Li3Ca2SbO6 [Fddd]
functional: DD-RSH-CAM with spin-orbit coupling
calculated band gap: 7.0 eV

V-Ni compound VNi [P4/nmm]
functional: r²SCAN
volume: 12 Å³/atom

TiVAlN [P-6m2]
functional: GGA-PBEsol
remark: without LO-TO splitting
top optical phonon: 636 cm-1

Ti-Ir compound TiIr [P4/mmm], -1.6% axial strain in the [001] direction
functional: PET-OMat-S (machine-learned potential)
volume: 15 Å³/atom
observed: unstrained TiIr (P4/mmm): volume = 15.21 Å³/atom (diffraction)

CdAl3(BO3)4 [R32]
functional: r²SCAN
field gradient Vzz (Cd): -2.05 ×10²¹ V/m²
field gradient's asymmetry (Cd): 0.00
field gradient Vzz (Al): 0.86 ×10²¹ V/m²
field gradient's asymmetry (Al): 0.31
quadrupole coupling size (Al): 3.06 MHz
highest NQR line (Al): 0.900 MHz

PdIn on 3C-SiC(001)
functional: r²SCAN
interface energy: 0.74 J/m²

strontium copper oxide SrCuO2, (100)-oriented film, approximately 9 Å thick
functional: GGA-PBEsol
lattice constant a: 3.917 Å
lattice constant b: 16.00 Å
mean distance to the nearest neighbour: 2.000 Å
height between the outermost atoms: 7.410 Å

FeCo2Pt5 [Cmmm]
functional: GGA-PBEsol
net moment: 1.0 μB/atom

Ta2CN [P3m1], -3% equibiaxial strain in (0001), other strain components zero
functional: GGA-PBEsol
lowest optical phonon at the zone centre (negative if imaginary): 62.63 cm⁻¹

Sn(100) in contact with Ca-terminated CaSnO3(010) (orthorhombic perovskite type)
functional: r2SCAN+rVV10
spacing: 2.63 Å

CsLa(SO4)2 [P2_1/c]
functional: r²SCAN
bulk over shear modulus: 1.85
longitudinal sound speed: 3.59 km/s
transverse sound speed: 2.01 km/s
mean sound speed: 2.24 km/s
Debye temperature: 266 K
minimum lattice thermal conductivity: 0.67 W/(m K)

V6O13 [C2/m]
functional: LDA
remark: in its own antiferromagnetic order
net moment: 0.0 μB/atom

tribasic lead sulfate (Pb4O2(SO4)(OH)2)
functional: r2SCAN+rVV10
shear modulus: 10.2 GPa
Young's modulus: 27.8 GPa
Poisson ratio: 0.36
density: 7.23 g/cm³
hydrostatic bulk modulus: 32.0 GPa
universal anisotropy index: 5.4
observed: density = 6.9 g/cm³ (powder, given as specific gravity)

zinc tin tungsten oxide ZnSnWO6 [P-31c]
functional: r²SCAN
remark: without LO-TO splitting
top optical phonon: 851 cm-1

NiAuSn4 [P21/c]
functional: r²SCAN
volume: 23 Å³/atom

Mg2O(SO4) [C2/m]
functional: r²SCAN
field gradient Vzz (S): -1.06 ×10²¹ V/m²
field gradient's asymmetry (S): 0.69
quadrupole coupling size (S): 1.78 MHz
highest NQR line (S): 0.956 MHz